First-principles data

Task: estimate the r2SCAN meta-GGA result for Ti5TaSn2 [I4/mmm].
Answer: E_hull 69 meV atom⁻¹, cohesive energy Ec 4.99 eV per atom, electronic density of states at the Fermi level N(EF) 0.73 per eV per atom, bare electronic specific heat coefficient γ 13.76 mJ/(mol K²), calculated density 7.54 g/cm^3 and DFT+SOC formation energy -0.252 eV per atom

Task: estimate the r2SCAN meta-GGA result for Gd₂Cu₂Cd [P4/mbm].
Answer: E_hull 11 meV atom⁻¹, cohesive energy Ec 3.64 eV per atom, electronic density of states at the Fermi level N(EF) 0.73 per eV per atom, bare electronic specific heat coefficient γ 8.65 mJ/(mol K²) and calculated density 8.56 g/cm^3

Task: estimate the r2SCAN meta-GGA result for VIr [Cmmm].
Answer: E_hull 27 meV atom⁻¹, cohesive energy Ec 6.48 eV per atom, electronic density of states at the Fermi level N(EF) 0.55 per eV per atom, bare electronic specific heat coefficient γ 2.60 mJ/(mol K²), calculated density 14.73 g/cm^3 and DFT+SOC formation energy -0.577 eV per atom

Q: What does a learned potential, harmonic, at constant volume, without any electrons' part, on a structure that the potential relaxed and DFT didn't give for Ba₄NiO₅ [P4/nmm]?
A: The harmonic vibrational heat capacity at T = 298 K using a machine-learning force field (MLFF) is 225 J/(mol K).

Q: What does PBEsol+DMFT give for L12 CoNi₃?
A: The electronic specific heat coefficient is 110.08 mJ/(mol K²).

Q: What does PBEsol+DMFT give for Ni₃Sb [P6₃/mmc] (under 15 GPa)?
A: The electronic specific heat coefficient is 9.736 mJ/(mol K²).

Q: What does r2SCAN meta-GGA give for Y₂IrAgC [P4/mmm]?
A: The E_hull is 0.0 meV atom⁻¹, the cohesive energy Ec is 5.79 eV per atom, the electronic density of states at the Fermi level N(EF) is 0.29 per eV per atom, the bare electronic specific heat coefficient γ is 3.45 mJ/(mol K²), the calculated density is 8.40 g/cm^3 and the DFT+SOC formation energy is -0.616 eV per atom.

Task: estimate the r2SCAN meta-GGA result for HfIr₄Sn₆ [I-42m].
Answer: E_hull 191 meV atom⁻¹, cohesive energy Ec 5.22 eV per atom, electronic density of states at the Fermi level N(EF) 0.33 per eV per atom, bare electronic specific heat coefficient γ 8.6 mJ/(mol K²), calculated density 11.91 g/cm^3 and DFT+SOC formation energy -0.254 eV per atom

Task: estimate the r2SCAN meta-GGA result for ordered Ta₁.₅Nb₁.₅Ru [Immm].
Answer: E_hull 30 meV atom⁻¹, cohesive energy Ec 7.24 eV per atom, electronic density of states at the Fermi level N(EF) 0.42 per eV per atom, bare electronic specific heat coefficient γ 3.92 mJ/(mol K²), calculated density 12.62 g/cm^3 and DFT+SOC formation energy -0.271 eV per atom

Task: estimate the r2SCAN meta-GGA result for La₆RhSn₂ [P-62m].
Answer: E_hull 47 meV atom⁻¹, cohesive energy Ec 4.63 eV per atom, electronic density of states at the Fermi level N(EF) 0.96 per eV per atom, bare electronic specific heat coefficient γ 20.43 mJ/(mol K²), calculated density 6.81 g/cm^3 and DFT+SOC formation energy -0.677 eV per atom

Task: estimate the PBEsol+DMFT result for Sc₃Ag₃VSe₈ [R-3m].
Answer: electronic specific heat coefficient 65.92 mJ/(mol K²)

Task: estimate the PBEsol+DMFT result for NiIr₃Co₄ [C222].
Answer: electronic specific heat coefficient 63.872 mJ/(mol K²)

Q: What does PBEsol+DMFT give for C54-titanium disilicide (TiSi2) (biaxial ε∥ = -0.8%, (100) plane)?
A: The electronic specific heat coefficient is 2.862 mJ/(mol K²).
In the lab, TiSi2 (Fddd) shows a Sommerfeld coefficient of 3.36 mJ/(mol K²) (from 1.6 to 22 K, from the heat capacity, on a single crystal).

Q: What does r2SCAN meta-GGA give for La₂ScPd₄Al₃ [P-4m2]?
A: The E_hull is 31 meV atom⁻¹, the cohesive energy Ec is 4.77 eV per atom, the electronic density of states at the Fermi level N(EF) is 0.65 per eV per atom, the bare electronic specific heat coefficient γ is 15.4 mJ/(mol K²) and the calculated density is 6.73 g/cm^3.

Q: What does r2SCAN meta-GGA give for Sc₂ZrZn₂ [Cmcm]?
A: The E_hull is 53 meV atom⁻¹, the cohesive energy Ec is 3.61 eV per atom, the electronic density of states at the Fermi level N(EF) is 0.87 per eV per atom, the bare electronic specific heat coefficient γ is 10.25 mJ/(mol K²) and the calculated density is 5.31 g/cm^3.

Task: estimate the r2SCAN meta-GGA result for ordered BeSe₀.₅S₀.₅ [I-42d].
Answer: Cv (T = 50 K) 4.6 J/(mol K), Cv (T = 100 K) 14.2 J/(mol K), Cv (T = 200 K) 29.4 J/(mol K), Cv (T = 298 K) 37.8 J/(mol K), Cv (T = 600 K) 46.2 J/(mol K) and Cv (T = 1000 K) 48.6 J/(mol K)

Q: What does r2SCAN meta-GGA give for Ba₅PtN [C2/c]?
A: The E_hull is 77 meV atom⁻¹, the cohesive energy Ec is 3.46 eV per atom, the electronic density of states at the Fermi level N(EF) is 0.56 per eV per atom, the bare electronic specific heat coefficient γ is 9.17 mJ/(mol K²), the calculated density is 4.19 g/cm^3 and the DFT+SOC formation energy is -0.486 eV per atom.

Q: What does PBEsol+DMFT give for NbAs₂ (niobium diarsenide) [C2/m] (biaxial ε∥ = +1.2%, (001) plane)?
A: The electronic specific heat coefficient is 0.552 mJ/(mol K²).
In the lab, NbAs2 (C2/m) shows a Sommerfeld coefficient of 0.45 mJ/(mol K²) (from the specific heat, on a single crystal).

Task: estimate the r2SCAN meta-GGA result for Pd₆AuIn [P-6m2].
Answer: E_hull 24 meV atom⁻¹, cohesive energy Ec 4.07 eV per atom, electronic density of states at the Fermi level N(EF) 1.08 per eV per atom, bare electronic specific heat coefficient γ 20.40 mJ/(mol K²), calculated density 12.5 g/cm^3 and DFT+SOC formation energy -0.271 eV per atom

Task: estimate the r2SCAN meta-GGA result for Y₃AsP₂ [I4/mmm].
Answer: E_hull 6 meV atom⁻¹, cohesive energy Ec 5.51 eV per atom, electronic density of states at the Fermi level N(EF) 0.08 per eV per atom, bare electronic specific heat coefficient γ 1.08 mJ/(mol K²) and calculated density 4.75 g/cm^3

Task: estimate the r2SCAN meta-GGA result for Hf11Ni4Zn9 [Cmmm].
Answer: E_hull 3 meV atom⁻¹, cohesive energy Ec 4.58 eV per atom, electronic density of states at the Fermi level N(EF) 0.47 per eV per atom, bare electronic specific heat coefficient γ 26.6 mJ/(mol K²), calculated density 11.4 g/cm^3 and DFT+SOC formation energy -0.340 eV per atom

Q: What does r2SCAN meta-GGA give for CaScSn [Pnma]?
A: The E_hull is 51 meV atom⁻¹, the cohesive energy Ec is 3.79 eV per atom, the electronic density of states at the Fermi level N(EF) is 0.55 per eV per atom, the bare electronic specific heat coefficient γ is 3.87 mJ/(mol K²), the calculated density is 3.99 g/cm^3 and the DFT+SOC formation energy is -0.669 eV per atom.

Task: estimate the r2SCAN meta-GGA result for cubic Laves phase YCo2 [Fd-3m].
Answer: E_hull 51 meV atom⁻¹, cohesive energy Ec 4.61 eV per atom, electronic density of states at the Fermi level N(EF) 1.05 per eV per atom, bare electronic specific heat coefficient γ 7.44 mJ/(mol K²) and calculated density 7.44 g/cm^3
In experiments on it, the Sommerfeld coefficient is 36.3 mJ/(mol K²).

Q: What does r2SCAN meta-GGA give for CuMnZrS₄ [Imma]?
A: The phonon entropy at 50 K is 21.0 J/(mol K), the phonon entropy at 100 K is 68.6 J/(mol K), the phonon entropy at 200 K is 154.0 J/(mol K), the phonon entropy at 298 K is 215.6 J/(mol K), the phonon entropy at 600 K is 331.8 J/(mol K) and the phonon entropy at 1000 K is 420.0 J/(mol K).